First-principles data

According to DFT (r2SCAN), Ag2AlBS4 [I-4, No. 82] has a lattice constant a of 5.589 Å and a lattice constant c of 9.549 Å.
Experiment gives Cd (P63/mmc) a = 2.979, c = 5.618 Å (HCP) and a density of 8.642 g/cm³ (hcp, 298 K, X-ray). At the DFT (r2SCAN) level, hcp cadmium shows a lattice constant a of 2.977 Å, a lattice constant c of 5.721 Å, a density of 8.504 g/cm³, a mean distance to the nearest neighbour of 2.977 Å, a shortest distance from Cd to its first shell of neighbours of 2.977 Å and a longest distance from Cd to its first shell of neighbours of 3.337 Å.
When WOBr4 (I4) is measured, a = 8.96, c = 3.93 Å. According to r2SCAN+rVV10, WOBr4 (tungsten oxytetrabromide) [I4, No. 79] has a lattice constant a of 9.049 Å, a lattice constant c of 3.840 Å, a density of 5.486 g/cm³ and a mean distance to the nearest neighbour of 2.232 Å.
At the DFT (r2SCAN) level, Br6MgSn [R-3, No. 148] (biaxially strained by +1.5% in the (0001) plane) shows a lattice constant a of 6.749 Å, a lattice constant c of 17.93 Å, a density of 4.383 g/cm³, a mean distance to the nearest neighbour of 2.653 Å, a shortest distance from Sn to its first shell of neighbours of 2.646 Å and a longest distance from Sn to its first shell of neighbours of 2.646 Å.
At the DFT (r2SCAN) level, indium-site cadmium in InPO4 (indium phosphate) [I4_1/amd, No. 141] (1 out of 6) shows a lattice constant a of 6.721 Å, a lattice constant c of 5.932 Å, a mean distance from the doped site to its 8 nearest neighbours of 2.323 Å and a change in volume per atom of 1.457 %.
Experiment gives Mg2BN2Br (C2/c) a = 9.151, b = 6.621, c = 6.476 Å (powder diffraction, on the paper's own axes). Experiment gives Mg2BN2Br (monoclinic) at ambient pressure a density of 3.004 g/cm³ (powder, X-ray density). According to DFT (r2SCAN), Mg2BN2Br [C2/c] (at 8 GPa) has a lattice constant a of 9.078 Å, a lattice constant b of 6.586 Å, a lattice constant c of 6.044 Å, a density of 3.363 g/cm³, a mean distance to the nearest neighbour of 1.773 Å and a shortest distance from B to its first shell of neighbours of 1.322 Å.
Measurements on BiLaPd (F-43m) find a = 6.82 Å. At the DFT (LDA) level, half-Heusler BiLaPd shows a lattice constant a of 6.784 Å.
In experiments on Po (Pm-3m), a = 3.35 Å (simple cubic, room-temperature form) and the density is 9.2 g/cm³ (simple cubic). According to DFT (r2SCAN), Po [Pm-3m] has a lattice constant a of 3.337 Å, a density of 9.343 g/cm³, a mean distance to the nearest neighbour of 3.337 Å and a shortest distance between two atoms of 3.337 Å.
According to DFT (r2SCAN), Cd3Ga3Ge2Pt [P-62m, No. 189] has a lattice constant a of 6.980 Å, a lattice constant c of 4.070 Å, a density of 8.577 g/cm³, a mean distance to the nearest neighbour of 2.703 Å, a shortest distance from Ga to its first shell of neighbours of 2.663 Å and a longest distance from Ga to its first shell of neighbours of 3.216 Å.
According to DFT (r2SCAN), Al2CuNi [P4/mmm, No. 123] has a lattice constant a of 2.902 Å, a lattice constant c of 5.821 Å, a density of 5.966 g/cm³, a mean distance to the nearest neighbour of 2.498 Å, a shortest distance from Al to its first shell of neighbours of 2.479 Å and a longest distance from Al to its first shell of neighbours of 3.039 Å.
When CuGaSe2 (I-42d) is measured, a = 5.618 Å. At the revPBE level, chalcopyrite copper gallium diselenide [I-42d, No. 122] shows a lattice constant a of 5.725 Å and a lattice constant c of 11.355 Å.
At the DFT (r2SCAN) level, weberite-type La3TaO7 [Cmcm] (-1% uniaxial strain along [100]) shows a lattice constant a of 11.09 Å, a lattice constant b of 7.612 Å, a lattice constant c of 7.806 Å, a density of 7.155 g/cm³, a mean distance to the nearest neighbour of 2.158 Å and a shortest distance from Ta to its first shell of neighbours of 1.989 Å.
According to DFT (r2SCAN), tellurium-site titanium in γ-tellurium dioxide (1 out of 8) has a lattice constant a of 4.507 Å, a lattice constant b of 5.026 Å, a lattice constant c of 8.757 Å, a mean distance from the doped site to its 4 nearest neighbours of 1.824 Å and a change in volume per atom of 3.958 %.
In experiments on NdB6 (Pm-3m), a = 4.126 Å (CaB6 type, single crystal, X-ray diffraction). At the HSE06+D3 level, NdB6 (neodymium hexaboride) [Pm-3m, No. 221] shows a lattice constant a of 4.083 Å.
According to DFT (r2SCAN), Br substituting for Te in Sc3As2Te [P63/mmc] (1 in 8) has a lattice constant a of 3.948 Å, a lattice constant c of 19.53 Å, a mean distance from the doped site to its 6 nearest neighbours of 3.030 Å and a change in volume per atom of -0.268 %.
According to DFT-PBEsol, Be2Si2Bi3Sb [C2] has a lattice constant a of 13.27 Å, a lattice constant b of 5.933 Å, a lattice constant c of 5.909 Å, a density of 6.554 g/cm³, a mean distance to the nearest neighbour of 2.497 Å and a β of the conventional cell of 116.3 °.
According to DFT-PBEsol, AgSn2 [C2/m, No. 12] has a lattice constant a of 5.636 Å, a lattice constant b of 9.785 Å, a lattice constant c of 5.729 Å, a density of 8.327 g/cm³, a mean distance to the nearest neighbour of 2.930 Å and a β of the conventional cell of 119.3 °.
According to DFT (r2SCAN), Ir5Mo [Cmmm, No. 65] (under 16 GPa pressure) has a lattice constant a of 3.809 Å, a lattice constant b of 11.38 Å, a lattice constant c of 3.822 Å, a density of 21.19 g/cm³, a mean distance to the nearest neighbour of 2.658 Å and a shortest distance from Ir to its first shell of neighbours of 2.645 Å.
According to r2SCAN+D3(BJ), SbSe4Y [P-1, No. 2] (under 0.5 GPa pressure) has a lattice constant a of 7.051 Å, a lattice constant b of 7.102 Å, a lattice constant c of 7.036 Å, a density of 5.116 g/cm³, a mean distance to the nearest neighbour of 2.548 Å and a mean distance from the Sb site to its 4 nearest neighbours of 2.494 Å.
According to r2SCAN+rVV10, LiGdF4 [I41/a] has a lattice constant a of 5.178 Å and a lattice constant c of 10.931 Å.
Experiment gives AgCd2GaS4 (Pmn21) a = 8.139, b = 6.939, c = 6.601 Å (293 K, diffraction, on the paper's own axes). According to revPBE, AgCd2GaS4 [Pmn2_1, No. 31] has a lattice constant a of 8.329 Å, a lattice constant b of 7.069 Å and a lattice constant c of 6.752 Å.
At the DFT (r2SCAN) level, Sc2PAs [P4/mmm] shows a lattice constant a of 3.818 Å and a lattice constant c of 5.399 Å.
According to DFT (r2SCAN), Tl substituting for Cd (next to 4 Se) in Cd2Zn2Se3Te [Pm] (12.5% Tl) has a lattice constant a of 7.060 Å, a lattice constant b of 4.253 Å, a lattice constant c of 7.349 Å, a mean distance from the doped site to its 4 nearest neighbours of 2.841 Å and a change in volume per atom of 1.509 %.
When AuLaSb2 (P4/nmm) is measured, a = 4.436, c = 10.432 Å (diffraction). According to rVV10, AuLaSb2 [P4/nmm, No. 129] has a lattice constant a of 4.547 Å and a lattice constant c of 10.583 Å.